Computed values

* orthorhombic In<sub>4</sub>AlP<sub>3</sub>Sb<sub>2</sub> (Imm2), external pressure of 8 GPa: PBEsol volume 25 Å³/atom
* amorphous Fe63P15Ta14Nb8: r2SCAN (remark: a learned potential made the glass) harmonic heat capacity (500 K) 0.330 J/(g K), harmonic heat capacity (600 K) 0.333 J/(g K)
* monoclinic NpO<sub>2</sub>(SeO<sub>3</sub>) (P2<sub>1</sub>/m): r2SCAN+rVV10 electrons per atom (filled shells, Np 6d) 1.6, band centre from the valence band top (filled shells, Np 6d) -4.01 eV, electrons per atom (filled shells, Np 5f) 3.7, band centre from the valence band top (filled shells, Np 5f) -1.88 eV, electrons per atom (filled shells, Se 4p) 2.0, band centre from the valence band top (filled shells, Se 4p) -5.27 eV
* monoclinic C<sub>5</sub>H<sub>6</sub>N<sub>2</sub>OS (P2<sub>1</sub>/c): r2SCAN+rVV10 bulk modulus 17 GPa
* tetragonal V<sub>6</sub>Cr<sub>3</sub>MoAl<sub>2</sub> (I4mm): PBEsol bulk modulus 197 GPa
* monoclinic LiFe(SeO<sub>4</sub>)<sub>2</sub> (C2/m): r2SCAN+U mean electron effective mass 9.60 m_e
* triclinic MnInCr<sub>2</sub>O<sub>6</sub> (P1): r2SCAN+U mean Bader charge (Mn) 1.83 e, mean Bader charge (In) 1.96 e, mean Bader charge (Cr) 1.88 e, mean Bader charge (O) -1.26 e
* trigonal Mg<sub>3</sub>Cd<sub>3</sub>Se<sub>5</sub>Te (P3m1): MACE-MPA-0 (machine-learned potential) lowest optical phonon at the zone centre (negative if imaginary) 23.65 cm⁻¹
* CsGa(SeO4)2 (P-3): r2SCAN mean Bader charge (Cs) 0.92 e, mean Bader charge (Ga) 2.12 e, mean Bader charge (Se) 3.01 e, mean Bader charge (O) -1.13 e
* orthorhombic CdFeSnO<sub>4</sub> (Imma): r2SCAN+U plasma frequency 0.55 eV, rms Fermi velocity 1.99 ×10⁵ m/s, resistivity times mean free path 596 ×10⁻¹⁶ Ω m², lowest plasma frequency 0.55 eV, highest plasma frequency 0.56 eV, resistivity times mean free path along best axis 499 ×10⁻¹⁶ Ω m²
* orthorhombic Cu<sub>2</sub>SiS<sub>3</sub> (Cmc2<sub>1</sub>), vacancy on the S sublattice (VS), Wyckoff site 8b, x = 0.16, y = 0.18, z = 0.38, growth conditions minimizing the defect formation energy: r2SCAN with HSE06 band edges (remark: further charges may be stable) formation energy with Fermi level at valence band top (charge 0) 1.69 eV, formation energy with Fermi level at valence band top (charge -1) 3.33 eV, formation energy with Fermi level at valence band top (charge -2) 5.08 eV, formation energy with Fermi level at valence band top (charge -3) 7.90 eV, formation energy with Fermi level at valence band top (charge -4) 10.10 eV
* LaGaGe2O7 (P21/c): r2SCAN + SOC valence spin splitting 0.00 meV, valence spin splitting coefficient α 0.00 eV Å, conduction spin splitting 0.00 meV, conduction spin splitting coefficient α 0.00 eV Å
* trigonal Mg<sub>2</sub>H<sub>2</sub>O<sub>3</sub> (P-3m1): r2SCAN+D3(BJ) volume 8 Å³/atom
* TaRu on top of α-Ga<sub>2</sub>O<sub>3</sub>(0001): r2SCAN interface energy -0.70 J/m²
* cubic Ti<sub>3</sub>Cu<sub>2</sub>O (P4<sub>1</sub>32): r2SCAN+rVV10 net magnetic moment 0.0 μB/atom
* orthorhombic AgCdSeF (Pmma), (110) surface plane: r2SCAN (remark: perhaps lowered by a distortion) surface energy 0.3 J/m2
* orthorhombic Ca<sub>2</sub>ZrO<sub>4</sub> (Pbam), H in an interstitial position (H<sub>i</sub>), growth conditions most conducive to defect formation: r2SCAN with HSE06 band edges formation energy with Fermi level at valence band top (charge +1) -1.79 eV, formation energy with Fermi level at valence band top (charge -1) 5.28 eV
* Cs6MnHfO6 (P21): r2SCAN+U density 5.34 g/cm³, energy above competing phases 37 meV/atom
* tetragonal Co<sub>5</sub>Ga<sub>4</sub>Al (P4/mmm): r2SCAN states at the Fermi level 0.31 per eV per atom
* SrTiO<sub>3</sub>(100)/Bi<sub>2</sub>Al<sub>4</sub>O<sub>9</sub>(010) heterojunction, coincidence cell 4: r2SCAN+rVV10 with HSE06 band edges valence offset (film less substrate) -0.137 eV, conduction offset (film less substrate) -0.661 eV
* monoclinic Mg<sub>5</sub>Ga<sub>4</sub> (C2/m): r2SCAN formation energy -0.1 eV/atom
* monoclinic aluminum tantalate (AlTaO<sub>4</sub>) (C2/m): r2SCAN lowest optical phonon at the zone centre (negative if imaginary) 96.97 cm⁻¹, mean lattice thermal conductivity at 300 K 17.37 W/(m K), mean lattice thermal conductivity at 300 K with a single isotope of each element 17.38 W/(m K); vs observed: thermal conductivity = 3.9 W/(m K) (polycrystal, 94.5% dense, 298 K, laser flash with DSC heat capacity)
* In3Se (Cmmm): r2SCAN+rVV10 interband ε2 (0.5 eV) 50, interband ε2 (0.75 eV) 31, interband ε2 (1 eV) 26, interband ε2 (1.25 eV) 26, interband ε2 (1.5 eV) 25, interband ε2 (2 eV) 16
* orthorhombic Sc<sub>3</sub>CSe (Cmcm): r2SCAN field gradient Vzz (C) 0.55 ×10²¹ V/m², field gradient's asymmetry (C) 0.75, field gradient Vzz (Se) -8.69 ×10²¹ V/m², field gradient's asymmetry (Se) 0.53